First-principles data

Q: What does MS1 give for GaSb in Pa-3 (-0.8% biaxial strain in the (111) plane)?
A: The density of states within about 0.4 eV of the Fermi energy is 0.178 states/eV per atom.

Task: estimate the r2SCAN meta-GGA result for Fr2Nb2O7Ra in C2/m, #12.
Answer: elastic stiffness constant C44 23.9 GPa, elastic stiffness constant C55 23.5 GPa, elastic stiffness constant C66 8.5 GPa, elastic stiffness constant C15 -3.1 GPa, elastic stiffness constant C25 0.2 GPa and elastic stiffness constant C35 0.1 GPa

Q: What does r2SCAN meta-GGA give for CsCl-type InRh in Pm-3m, #221 ((001) in-plane biaxial strain of -1%) (remark: without LO-TO splitting)?
A: The highest Γ-point phonon frequency is 177 cm^-1.

Q: What does r2SCAN meta-GGA give for TmAlB4 in Pbam?
A: The ε″ (interband, 0.5 eV) is 80, the ε″ (interband, 0.75 eV) is 44, the ε″ (interband, 1 eV) is 25, the ε″ (interband, 1.25 eV) is 17, the ε″ (interband, 1.5 eV) is 14 and the ε″ (interband, 2 eV) is 9.5.

Q: What does r2SCAN meta-GGA give for Mg2Na3O6Tc in C2/m, #12?
A: The mean net atomic charge of Na from Bader analysis is 0.86 e, the mean net atomic charge of Mg from Bader analysis is 1.75 e, the mean net atomic charge of Tc from Bader analysis is 2.29 e and the mean net atomic charge of O from Bader analysis is -1.39 e.

Task: estimate the HSE06 hybrid DFT result for a random solid solution of Sr0.917Ca0.083Ta2O6 in Pnma, #62.
Answer: band gap from the valence band maximum to the conduction band edge near k = (0, 0.25, 0) 5.16 eV

Q: What does r2SCAN meta-GGA give for C3Ga3V4Y2 in C2/c, #15?
A: The magnetic moment is 0.05 μB/atom.

Task: estimate the vdW-DF-cx result for Bi2O2Se in I4/mmm.
Answer: cell volume per atom 18.4 Å3/atom
In experiments on Bi2O2Se (I4/mmm), the volume is 18.49 Å³/atom (diffraction).

Task: estimate the r2SCAN meta-GGA result for EuO6SbSn in P312, #149.
Answer: electron eff. mass (ab plane) 9.3 m_0 and effective electron mass in the c direction 7.8 m_0

Q: What does r2SCAN meta-GGA give for scheelite-type yttrium orthovanadate?
A: The frequency of the highest optical mode at Γ in the computed cell is 847.4 cm^-1.

Q: What does r2SCAN+rVV10 give for C11H9NO4 in P-1?
A: The ΔHf is -0.37 eV atom⁻¹.

Q: What does r2SCAN+rVV10 give for the AgAs2In3Te2(101) surface in P-4m2, #115 (top layer Te, then In and Te and, on the other side, top layer In, then As and In)?
A: The mean surface energy γ is 0.70 J m-2 and the average of the principal surface stresses (mean of both faces, tension positive) is 0.4 N/m.